S vacancy in GeSeS (P-1) was studied in the study of a defect in HSE06 (with r2SCAN+rVV10's lattice and size correction), where its depth of the defect donor level from the conduction band edge (HSE06 hybrid functional) equals 2.26 eV, its defect acceptor charge transition level (CTL) relative to E_V from the HSE06 hybrid functional equals 2.11 eV and its energy distance from the anion vacancy's deepest charge transition level to the closer band edge with the HSE06 hybrid functional equals 0.38 eV.

Tutton salt K₂Co(SeO₄)₂·6H₂O was studied in r2SCAN+U shifted to the HSE06 gap, where its direct absorption onset at α = 1 μm⁻¹ equals 6.10 eV, its calculated offset of the absorption onset above the band gap equals 1.44 eV, its direct absorption onset at α = 10 μm⁻¹ equals 6.94 eV, its direct optical absorption coefficient α at λ = 589 nm equals 0.00 per μm and its maximum theoretical PV efficiency for a 0.5-micrometer-thick absorber (direct absorption only) equals 0.0 %.

The (01-12) surface of LaYO3 (R-3) was studied in r2SCAN, where its specific surface energy equals 0.94 J m⁻².

Substitutional Li on the Zn site in ordered ZnSe₀.₅S₀.₅ (P3m1) (1a (0, 0, 0)) was studied in r2SCAN with HSE06 band edges, where its acceptor ionization energy (0/−) equals 0.13 eV and its (0/−) defect level below the bottom of the conduction band equals 2.53 eV.

Within HSE06, PuSb₄O₁₂ (Im-3) is found to have a calculated band gap E_g of 3.41 eV.

In the lab, La2S3 (Pnma) shows a volume of 25.78 Å³/atom (diffraction). lanthanum sulfide (P2₁/m) was studied in r2SCAN+rVV10, where its V/N equals 27.1 Å³ per atom.

Within r2SCAN+rVV10, IrAg₂KCl₆ (R-3) is found to have a shortest Ir–Cl distance of 2.35 Å, a shortest Ag–Cl distance of 2.65 Å and a shortest K–Cl distance of 3.09 Å.

The (110) surface of Ir₂ZrCa (P4/mmm) (t_film = 4.5 Å) was studied in HSE03 (remark: doubtful: it includes the strain energy of another functional's geometry), where its specific surface energy equals 1.42 J m⁻².

Within r2SCAN+rVV10, VNb₂TaTe₈ (R3m) is found to have a calculated band gap E_g of 0.00 eV.

Within r2SCAN+rVV10, the Mössbauer signal from 237Np nuclei in NpU₂Cs₃Se₆ (C2/m) is found to have a Np IS vs. NpAl₂ of 25 mm/s.

Within r2SCAN+rVV10, SnPb₂Se₃ (Immm) is found to have a shortest Sn–Se distance of 3.00 Å and a shortest Pb–Se distance of 3.05 Å.

AlZrSi (Cmcm) was studied in r2SCAN, where its worst-axis ρ_0λ equals 18.2 ×10⁻¹⁶ Ω m².

TiCuLa₂S₅ (Cmc2₁) was studied in HSE06, where its calculated E_g (direct) equals 1.51 eV.

Rh₉LaBa₂ (R-3m) was studied in r2SCAN, where its V_zz(Ba) equals -2.01 ×10²¹ V/m², its EFG asymmetry parameter η at the Ba site equals 0.00, its Ba quadrupolar coupling constant C_Q (absolute value) equals 11.5 MHz, its frequency of the uppermost Ba NQR line equals 5.73 MHz, its V_zz(La) equals 11.6 ×10²¹ V/m² and its EFG asymmetry parameter η at the La site equals 0.00.

Within r2SCAN+rVV10, the (112) surface of ordered AlSb₀.₅As₀.₅ (P-4m2) is found to have a specific surface energy of 0.81 J m⁻².

SnPt₂La₆ (Immm) was studied in r2SCAN, where its V/N equals 31.6 Å³ per atom.

SnPd₉Mn₂ (P4/mmm) was studied in r2SCAN, where its G equals 53.5 GPa, its Young's modulus E equals 145 GPa, its transverse contraction ratio equals 0.35, its density equals 10.8 g cm⁻³, its bulk modulus of elasticity equals 163 GPa and its universal elastic anisotropy (A_U) equals 1.2.

Within r2SCAN+rVV10 with HSE06 band edges, a Te vacancy in stannite HgCu₂SiTe₄ (I-42m) is found to have a no. of unpaired e⁻ (charge 0) of 0.00, a no. of unpaired e⁻ (charge -1) of 1 and a no. of unpaired e⁻ (charge -2) of 0.00.

The (110) surface of tetratantalum hafnium pentacarbide (I4/m) (t_film = 10.0 Å) was studied in r2SCAN+SOC, where its calculated band gap E_g equals 0.00 eV.

A disordered solid solution of As₂Te₁.₈₈₉Se₁.₁₁₁ (C2/m) was studied in HSE06, where its calculated band gap E_g equals 0.80 eV.

Within r2SCAN, EuNaO₂ (C2/c) is found to have a magnetization M of 1.50 μB/atom.

Rh₅Ta₃ (Cmmm) was studied in r2SCAN, where its mean Ta Bader volume equals 13.0 Å³ and its mean Rh Bader volume equals 16.5 Å³.

Pt₂MgCa₂ (C2/c) was studied in r2SCAN, where its shortest Mg–Pt distance equals 2.63 Å and its shortest Ca–Pt distance equals 3.04 Å.

CaFe2O4-type calcium gallate was studied in HSEsol, where its calculated E_g (direct) equals 5.38 eV, its density equals 5.78 g cm⁻³ and its formation energy ΔE_cp relative to the most competing phases equals -1 meV/atom.